Calculations on RbAlMo2O8 (rubidium aluminum molybdenum oxide) (space group P-3m1, no. 164) with r2SCAN+rVV10 yield a mass per unit volume of 3.69 g/cm³, an energy above the lowest-energy combination of other phases of -9 meV per atom and an atomization energy per atom of 5.73 eV per atom.
With r2SCAN+rVV10, we obtain for Cs3CdI5 (cesium cadmium iodide) (space group I4/mcm, no. 140) a mass per unit volume of 4.51 g/cm³, an energy above the lowest-energy combination of other phases of -2 meV per atom and an atomization energy per atom of 2.67 eV per atom.
With PBE, we obtain for LaAl3B (lanthanum aluminum boride) (space group I4mm, no. 107) a mass per unit volume of 4.36 g/cm³, an energy above the lowest-energy combination of other phases of 213 meV per atom, an atomization energy per atom of 4.38 eV per atom and a density of states at the Fermi energy of 0.52 per eV per atom.
With r²SCAN, we obtain for LaCo2NiB2 (lanthanum cobalt nickel boride) (space group Cmmm, no. 65) a formation energy from the elements of -0.31 eV per atom.
Calculations on purple plague (AuAl2) (space group Fm-3m) (-0.8% biaxial strain in the (110) plane) with PBEsol yield a lowest q = 0 optical phonon frequency ν_opt (minus sign if imaginary) of 230.7 1/cm, a total EPC strength λ of 0.327 and an electron mean free path (EMFP) at 300 K of 18.86 nm.
With HSE06, we obtain for KLi(OCN)2 (space group C2/m, no. 12) a calculated band gap of 5.78 eV.
Calculations on Mn2SiO4 (space group Fddd, no. 70) with r2SCAN+U yield a net magnetic moment μ of 0.00 μ_B/atom.
With HSE06, we obtain for SnBrF3 (space group P4/mbm, no. 127) a calculated band gap of 2.34 eV.
Calculations on Cd2(HCO2)3(OH) (space group P1, no. 1) with r²SCAN yield a formation energy from the elements of -1.05 eV per atom.
Calculations on rock-salt CsF (space group Fm-3m, no. 225) with HSE06 yield a calculated minimum direct band gap of 7.53 eV.
With PBEsol, we obtain for AlB2-type TaB2 (space group P6/mmm) (at 3 GPa) an elastic constant C13 of 221.1 GPa, an elastic constant C33 of 502.6 GPa, an elastic constant C44 of 236.0 GPa, a Poisson's ratio (Hill) of 0.226, a polycrystalline longitudinal elastic wave velocity vl of 7.089 km/s and an isotropic aggregate VS of 4.216 km/s.
Calculations on Hf2CoP (hafnium cobalt phosphide) (space group P2_1/m, no. 11) with r²SCAN yield a mass per unit volume of 11.57 g/cm³, an energy above the lowest-energy combination of other phases of 22 meV per atom, an atomization energy per atom of 6.13 eV per atom and a density of states at the Fermi energy of 0.60 per eV per atom.
Calculations on a neutral O vacancy (6-fold site) in Rb2Hf2O5 (space group P4/mmm) (36-atom cell) with AM05 yield a calculated widest DOS gap near the Fermi level EF of 1.345 eV and a calculated energy separation between the highest filled and lowest empty states of 1.345 eV.
Calculations on Ir with r²SCAN yield an electronic density of states near the Fermi level (within about 0.2 eV) of 0.877 states/eV per atom, a mean Fermi velocity ⟨vF⟩ of 8.174 10⁵ m/s, an orientationally averaged unscreened plasma frequency of 10.82 eV and an orientation-averaged ρλ product of 3.714 10⁻¹⁶ Ω m². When Ir (Fm-3m) is measured, the product of resistivity and mean free path is 3.8 10⁻¹⁶ Ω m² (film, 295 K, by Fuchs' model, Fuchs-Sondheimer fit of resistivity against thickness).
With r²SCAN, we obtain for Al2BP3O12 (space group P1, no. 1) a net magnetic moment μ of 0.00 μ_B/atom.
With r²SCAN, we obtain for MgCo6Si6 (space group P6/mmm) an electronic density of states near the Fermi level (within about 0.4 eV) of 0.379 states/eV per atom.
With PBEsol, we obtain for TaHfC2 (space group P4/mmm) (on the lattice of TaNbC2) a basal-plane resistivity due to electron-phonon scattering at 300 K of 12.83 μΩ cm, a c-axis electron-phonon resistivity at 300 K of 10.37 μΩ cm, a total EPC strength λ of 0.487 and an electron mean free path (EMFP) at 300 K of 8.461 nm.
Calculations on CoAgAl2 (space group Fm-3m) with EAM (force field) yield a lowest q = 0 optical phonon frequency ν_opt (minus sign if imaginary) of 115.1 1/cm.
With PBE, we obtain for an atomically thin sheet of GeSe2 (180°-twisted bilayer, Se-on-Se stacking) an electronic density of states near the Fermi level (within about 0.2 eV) of 0.302 states/eV per atom.
With PBEsol, we obtain for LiZnPS4 (space group I-4, no. 82) (at 4.5 GPa) a calculated direct gap Eg,dir of 2.853 eV.
With r2SCAN+rVV10, we obtain for Tl2MgCl4 (space group I4/mmm) a net magnetic moment μ of 0.00 μ_B/atom.
Calculations on UCoNi (space group Imma) with r²SCAN yield a compression modulus of 170 GPa.
Calculations on Ta3MoC2 (space group P3m1) with RPBE yield a formation energy from the elements of -0.53 eV per atom.
With WC, we obtain for Al2PAs (space group P-4m2) a hole eff. mass (directional harmonic avg.) of 0.283 m_0.
With HSE06, we obtain for GaSbO3 (space group R3m) a calculated minimum direct band gap of 4.63 eV.
Calculations on UFeB4 (uranium iron boride) (space group Cmmm, no. 65) with r²SCAN yield a −ΔE_rxn with H2O(s) of 2.19 eV per molecule.
With PBEsol, we obtain for antifluorite Be2C ([111] axis strained uniaxially by -0.8%) a compression modulus of 212 GPa.
With r²SCAN, we obtain for Rb2V3O6F5 (space group Amm2, no. 38) an average volume per atom of 14.5 Å3/atom.
Calculations on ZrBi (space group Pm-3m) with r2SCAN+rVV10 yield a formation energy from the elements of -0.32 eV per atom.
Calculations on a (100)-oriented surface of Ga2Al3As5 (gallium aluminum arsenide) (space group Imm2, no. 44) (film 6.1 angstroms in thickness) with PBE0@PBE yield a calculated direct gap Eg,dir of 1.831 eV.
Calculations on NaCuSe (sodium copper selenide) (space group P4/nmm, no. 129) with a learned potential, quasi-harmonic to first order, on a structure that the potential relaxed and DFT didn't yield a MLIP-predicted CLTE at T = 300 K, averaged over the three axes of 29.8 ppm/K, a Grüneisen γ (300 K, ML potential) of 1.90, a constant-volume temperature derivative of pressure at 300 K from a machine-learned force field of 4.08 MPa/K, an αa(300 K) from a machine-learned interatomic potential of 34.6 ppm/K, a MLIP-predicted axial thermal expansion coefficient αb at 300 K of 34.6 ppm/K and a MLIP-predicted c-axis CTE at 300 K of 20.1 ppm/K.
Calculations on Ba2MgP2 (space group Cmc21) with LAK yield a mass per unit volume of 3.84 g/cm³ and an energy above the lowest-energy combination of other phases of 16 meV per atom.